Experimental results

formula & method & volume of the conventional unit cell \\
\hline
SnO2 (P42/mnm, 6 atoms per cell, diffraction) & experiment & 71.47 Å³, or 11.91 Å³ per atom \\
Ca3Fe2Si3O12 (Ia-3d, 160 atoms per cell, 200 K, diffraction) & experiment & 1752 Å³, or 10.95 Å³ per atom \\
UN2 (CaF2 type, Fm-3m, 12 atoms per cell) & experiment & 149 Å³, or 12.41 Å³ per atom \\
K3P (Na3As type, P63/mmc, Z = 2) & experiment & 281.9 Å³, or 35.24 Å³ per atom \\